Computed values

Q: What does r2SCAN+rVV10 give for TlSnSbO6 in P42nm?
A: The volume per atom is 12.6 Å³/atom.

Task: estimate the GFN1-xTB (tight binding) result for Ge2Si in I41/amd (+1% biaxial strain in the (001) plane).
Answer: volume per atom 23.8 Å³/atom

Task: estimate the PBEsol result for rock-salt KBr in #225.
Answer: volume per atom 35.2 Å³/atom
When KBr (Fm-3m) is measured, the volume is 35.94 Å³/atom (diffraction).

Q: What does r2SCAN give for Hf3Nb2Ga3Si in #193?
A: The volume per atom is 17.5 Å³/atom.

Task: estimate the r2SCAN result for Cs5Rb2Ni2F11 in #107.
Answer: volume per atom 20.1 Å³/atom

Task: estimate the r2SCAN+rVV10 result for HgAlS2 in #38.
Answer: volume per atom 23.9 Å³/atom

Task: estimate the r2SCAN result for Pt4AlSi in #123.
Answer: volume per atom 15.6 Å³/atom

Q: What does r2SCAN+rVV10 give for Li4SrBi2 in R-3m?
A: The volume per atom is 24.3 Å³/atom.

Q: What does r2SCAN give for LiGe2N3 in #36?
A: The volume per atom is 11.0 Å³/atom.

Q: What does PBEsol give for rock-salt ZrN in #225 ((001) plane strained biaxially by -2%)?
A: The volume per atom is 11.4 Å³/atom.
When unstrained ZrN (Fm-3m) is measured, the volume is 11.99 Å³/atom (diffraction).

Task: estimate the PET-OMat-S (machine-learned potential) result for CaC2-I (uniaxial strain ε = -1.5% along [110]).
Answer: volume per atom 15.9 Å³/atom
When unstrained CaC2 (P-1) is measured, the volume is 16.32 Å³/atom (diffraction).

Task: estimate the PBEsol result for ordered CsI0.25Br0.75 in #229.
Answer: volume per atom 40.5 Å³/atom

Task: estimate the PET-OMat-S (machine-learned potential) result for BN in F-43m (-2% biaxial strain in the (111) plane).
Answer: volume per atom 5.7 Å³/atom
Experiment gives unstrained BN (F-43m) a volume of 5.91 Å³/atom (diffraction).

Q: What does r2SCAN give for YRh3B2 in P6/mmm?
A: The volume per atom is 13.1 Å³/atom.

Q: What does r2SCAN+U give for LiCoPO4 in #122?
A: The volume per atom is 9.1 Å³/atom.
In the lab, LiCoPO4 (Pnma) shows a volume of 10.12 Å³/atom (298 K, diffraction).

Task: estimate the r2SCANh result for LiScTiO4 in #5.
Answer: volume per atom 10.8 Å³/atom